Computed values

Na2InNbO4 (I-42m, #121) by r2SCAN -> energy of formation -2.1 eV/atom
Ba3SrTi4O10 (I4/mmm, #139) by PBEsol -> energy of formation -3.0 eV/atom
Y3Mn2Ga9 (Immm, #71) by r2SCAN -> energy of formation -0.6 eV/atom
In2AlGa2P4As (Cm, #8) by PBEsol -> energy of formation -0.3 eV/atom
Ag3LaZr2 (P4/mmm, #123) by r2SCAN -> energy of formation 0.0 eV/atom
CuGaSiSe4 (Aem2, #39) by LDA (remark: doubtful: it includes the strain energy of another functional's geometry) -> energy of formation -0.4 eV/atom
WMnB (Pmma, #51) by r2SCAN -> energy of formation -0.3 eV/atom
BSO4F (R3, #146) by r2SCAN -> energy of formation -1.9 eV/atom
HgZn4SSe4 (R3m, #160) by SOGGA -> energy of formation -0.5 eV/atom
InTlS2 (I4/mcm, #140) by HSE06 (remark: doubtful: it includes the strain energy of another functional's geometry) -> energy of formation -0.1 eV/atom
CaCuAl (P-6m2) by AM05 (remark: doubtful: it includes the strain energy of another functional's geometry) -> energy of formation -0.1 eV/atom
tantalum(V) nitride (Cmcm, #63) by r2SCAN+D3 -> energy of formation -1.3 eV/atom; vs measured: formation enthalpy -849.8 kJ/mol (powder, high-temperature oxide melt drop solution calorimetry)
Sr3Au2Sn3Pb (P1, #1), P1 chemical order, 50% hetero-pairs by PBEsol -> energy of formation -0.6 eV/atom